Calculated properties

r²SCAN+U+rVV10 gives NaLiFeCl5 (space group C2/c) a volume per atom of 24 A^3/atom.
r²SCAN predicts that Lu3ScGe4 (space group Cm, #8) has a volume per atom of 20 A^3/atom.
LDA predicts that CoI3 (space group C2/m, #12) has a volume per atom of 28 A^3/atom.
r²SCAN gives Ca2Pt2Zn (space group C2/c, #15) a volume per atom of 21 A^3/atom.
MACE-MPA-0 (machine-learned potential) predicts that Ba2MgSeO6 (space group Fm-3m) (+1.2% biaxial strain in the (001) plane) has a volume per atom of 13 A^3/atom.
PET-OMAD-S (machine-learned potential) predicts that ω-Nb (space group P6/mmm) (+3% uniaxial strain along [1-100]) has a volume per atom of 18 A^3/atom. Experiment gives unstrained Nb (Im-3m) a volume of 17.98 Å³/atom (diffraction).
r²SCAN gives TbPd5Al2 (space group I4/mmm) a volume per atom of 16 A^3/atom.
SG4 predicts that InGa3P2Sb2 (space group C2, #5) has a volume per atom of 25 A^3/atom.
r²SCAN gives MgZn3(CO3)4 (space group R-3, #148) a volume per atom of 9 A^3/atom.
r²SCAN+U gives Mg2MnTaO6 (space group P1, #1) a volume per atom of 11 A^3/atom.
r²SCAN predicts that SrAg6P2 (space group P4/mmm, #123) has a volume per atom of 19 A^3/atom.
r²SCAN+U predicts that PbFeNpO6 (space group P-31c, #163) has a volume per atom of 15 A^3/atom.
r²SCAN predicts that Co5O8 (space group F-43m, #216) has a volume per atom of 10 A^3/atom.
PBEsol gives MoZn3 (space group Pmm2, #25) a volume per atom of 14 A^3/atom.
r²SCAN predicts that Ti2VSe4 (space group Cm, #8) has a volume per atom of 20 A^3/atom.
r²SCAN predicts that Au5Al3 (space group P4/mmm, #123) has a volume per atom of 16 A^3/atom.